First-principles data

Q: What does HSE06+D3 give for C6H11NO2 (space group Pna21) (at 4 GPa) (remark: doubtful: the cell isn't fully relaxed)?
A: The volume is 6.8 Å³ per atom.

When As2S3 (P21/c) is measured, the volume is 23.14 Å³/atom (diffraction).
Q: What does r2SCAN+rVV10 give for As2S3 (arsenic trisulfide) (space group P63cm)?
A: The volume is 25.6 Å³ per atom.

Q: What does r2SCAN+U give for K2Fe(SeO4)2·2H2O (space group P-1)?
A: The volume is 12.6 Å³ per atom.

Task: estimate the LDA result for Pt2Zr3Hf (space group P4mm).
Answer: volume 18.8 Å³ per atom

When BaSe (Fm-3m) is measured, the volume is 35.94 Å³/atom (diffraction).
Q: What does r2SCAN+D4 give for NaCl-type barium selenide?
A: The volume is 36.4 Å³ per atom.

Task: estimate the r²SCAN result for Bi4PtPd3 (space group Cm).
Answer: volume 21.5 Å³ per atom

Task: estimate the r²SCAN result for Nb2Te (space group C2/m).
Answer: volume 20.9 Å³ per atom

Task: estimate the r2SCAN+rVV10 result for CdCa3O4 (space group Cmmm).
Answer: volume 13.4 Å³ per atom

Q: What does r²SCAN give for GaCrMg14 (space group P-6m2)?
A: The volume is 21.4 Å³ per atom.

Task: estimate the PBEsol result for LaSbAs (space group P-6m2).
Answer: volume 26.6 Å³ per atom

Q: What does r²SCAN give for Ga4Ni2CoSc (space group R-3m)?
A: The volume is 14.2 Å³ per atom.

Q: What does r²SCAN give for TaGaPbSrO6 (space group R3)?
A: The volume is 12.4 Å³ per atom.

Q: What does HISS+SOC give for HfCu2Rb2S4 (space group C222)?
A: The volume is 24.7 Å³ per atom.

Q: What does r²SCAN give for CuNiSrP2 (space group I-4m2)?
A: The volume is 15.8 Å³ per atom.

Q: What does PBEsol give for Sn3SiO8 (space group Cmmm)?
A: The volume is 11.0 Å³ per atom.

Task: estimate the r²SCAN result for a chemically disordered alloy of CuAl0.5Fe0.5S2 (space group I-42d).
Answer: volume 18.3 Å³ per atom